DFT results

formula & symmetry & system & functional & remark & energy of formation [eV per atom] & measured \\
\hline
delta-CsPbI3 & Pnma & - & r2SCAN+rVV10, corrected for spin-orbit coupling & - & -1.14 & formation enthalpy -538.9 kJ/mol, or -1.117 eV/atom (solution calorimetry in DMSO) \\
P$_2$Se$_5$ & P2$_1$/c, monoclinic & - & RPBE & it relaxed far from the starting structure & -0.05 & - \\
TiSn2Pt2Se10 & C2/m & sheet, 1 layer & rev-vdW-DF2 & doubtful: it includes the strain energy of another functional's geometry & -0.39 & - \\
CaGe$_3$ & I4/mmm, tetragonal & - & r2SCAN meta-GGA & - & -0.26 & - \\
Zr3Al3Si2 & P-62m & - & r2SCAN meta-GGA & - & -0.68 & - \\
HfZrIr$_4$Zn$_2$ & I$\bar{4}$m2, tetragonal & - & r2SCAN meta-GGA & - & -0.71 & - \\
SnAu$_2$GeP$_4$ & I$\bar{4}$2m, tetragonal & - & LAK & doubtful: it includes the strain energy of another functional's geometry & 0.02 & - \\
ScPd$_6$Si$_4$ & P$\bar{6}$m2, hexagonal & - & r2SCAN meta-GGA & - & -0.76 & - \\
Cs$_2$AgGeBr$_5$Cl & I4mm, tetragonal & - & r2SCAN meta-GGA & - & -1.33 & - \\
HoTiGe & P4/nmm, tetragonal & - & DFT-LDA & - & -0.75 & - \\
CrFeRh$_2$ & Pmmm, orthorhombic & - & r2SCAN meta-GGA & - & -0.16 & - \\
Hf$_3$TaRu$_4$ & P4/mmm, tetragonal & - & r2SCAN meta-GGA & - & -0.73 & - \\
TiCu$_2$Ga & F$\bar{4}$3m, cubic & - & LAK & - & -0.17 & - \\
Rb$_4$Ac$_3$NpTe$_8$ & R$\bar{3}$m, rhombohedral & - & r2SCAN+rVV10 & - & -1.67 & - \\
CaAg$_3$Si$_2$ & P6/mmm, hexagonal & - & HSE06 hybrid DFT & doubtful: it includes the strain energy of another functional's geometry & 0.03 & - \\
CsYHgSe3 & Cmcm & - & r2SCANh & - & -1.50 & - \\